DFT results

Compound; Space group; Case; Functional; Result; experiment
Fe2ZnCl8; C2/m, No. 12; -; r²SCAN+U+rVV10; ΘCW -43 K; -
Co2Fe7Y3; R-3m, No. 166; -; r2SCAN meta-GGA; "μ0M 1.14 T; Fermi-level spin polarization -51 %"; -
BeO; P42/mnm, No. 136; -; SOGGA; volume per atom 7.1 Å³/atom; volume = 6.97 Å³/atom (diffraction)
Si2As2O7; P-1; -; r²SCAN+rVV10; "minimum Si–O interatomic distance 1.61 Å; minimum As–O interatomic distance 1.76 Å"; -
wolframite-type WMgO4; -; +0.8% biaxial strain in the (001) plane; HSE06 hybrid DFT; calculated band gap Eg 4.84 eV; WMgO4 (P2/c): optical gap = 4.17 eV (at an unstated temperature, by ultraviolet–visible spectroscopy, on a sample made by solid-state reaction)
Sn2RbBr5; I4/mcm, No. 140; on the r2SCAN+rVV10 structure; HSE06 with spin-orbit coupling; calculated band gap Eg 2.95 eV; optical gap = 3.2 eV (powder, optical spectroscopy)
GaTcFe2; I4/mmm, No. 139; -; r2SCAN meta-GGA; formation enthalpy 0.01 eV per atom; -
Cd2AsCl2; P21/c, No. 14; -; r²SCAN+rVV10; me* 0.47 m_0; -